r2SCAN+U gives SrCr2PaO8 (space group I-4m2, #119) an average volume per atom of 13.9 A^3/atom. Measurements on Sn2P2S6 (P21/c) find a volume of 22.66 Å³/atom (diffraction). r2SCAN+rVV10 predicts that Sn2P2S6 (tin hexathiohypodiphosphate) (space group R-3, #148) has an average volume per atom of 24.1 A^3/atom. EAM (force field) predicts that PdAu (space group R-3m, #166) (+1.5% isotropic strain within the (11-20) plane) has an average volume per atom of 16.0 A^3/atom. r2SCAN+U+rVV10 predicts that RbScVBr6 (space group P-31c, #163) has an average volume per atom of 33.8 A^3/atom. r2SCAN meta-GGA predicts that BaCo2Si2 (space group I4/mmm, #139) has an average volume per atom of 18.7 A^3/atom. r2SCAN meta-GGA gives Ti10Sn7 (space group P-31m, #162) an average volume per atom of 19.1 A^3/atom. TM gives Ti2Ni6B (space group Fm-3m) an average volume per atom of 11.1 A^3/atom. GGA-PBEsol gives Lu2SbBi (space group R-3m) an average volume per atom of 27.8 A^3/atom. r2SCAN meta-GGA gives IrTi7 (space group I4/mmm) an average volume per atom of 16.4 A^3/atom. r2SCAN+SOC predicts that IrRhPt10 (space group I4/mmm) (at 1.5 GPa) has an average volume per atom of 15.0 A^3/atom. r2SCAN meta-GGA gives MgCoSi (space group P4/nmm, #129) an average volume per atom of 14.4 A^3/atom. When MnO2 (P42/mnm) at ambient pressure is measured, the volume is 9.30 Å³/atom (diffraction). HSE06 hybrid DFT predicts that MnO2 (manganese(IV) oxide) (space group Pnnm, #58) (4.5 GPa) (remark: doubtful) has an average volume per atom of 9.0 A^3/atom. SevenNet-0 (machine-learned potential) predicts that VPd2Au (space group P4/mmm, #123) (uniaxial strain ∥ [100]: +1.5%) has an average volume per atom of 15.4 A^3/atom. vdW-DF gives Cs2MoO2S2 (space group C2/c, #15) (-1.2% isotropic strain within the (001) plane) an average volume per atom of 29.3 A^3/atom. When Cd4As2Br3 (Pa-3) is measured, the volume is 27.95 Å³/atom (150 K, diffraction). RPBE gives Cd4As2Br3 (space group Pa-3, #205) an average volume per atom of 32.2 A^3/atom. r2SCAN meta-GGA gives Ti2NiIr2CuGa2 (space group P-4m2, #115) an average volume per atom of 13.8 A^3/atom. r2SCAN meta-GGA gives Ba3InNb2O9 (space group P-3m1) an average volume per atom of 14.2 A^3/atom. PET-OMat-S (machine-learned potential) gives TiNb2Pt (space group P42/mmc, #131) an average volume per atom of 17.1 A^3/atom. GGA-PBEsol predicts that Pb2NbSnO6 (space group P4/mmm, #123) has an average volume per atom of 13.5 A^3/atom. GGA-PBEsol gives MgCuZn2 (space group Cmmm, #65) (remark: doubtful: it relaxed to a cell whose proportions differ from the given one's by over 8%) an average volume per atom of 14.4 A^3/atom. GGA-PBEsol gives Zr6WSb2 (space group P-62m, #189) an average volume per atom of 21.4 A^3/atom. r2SCAN+rVV10 predicts that C16H19BrO3S (space group P-1, #2) has an average volume per atom of 9.2 A^3/atom. r2SCAN+rVV10 predicts that CaPb4Se5 (space group I4/mmm, #139) has an average volume per atom of 28.4 A^3/atom. r2SCAN+D3(BJ)-ATM gives ZnInGeAs3 (space group Cm) an average volume per atom of 24.2 A^3/atom.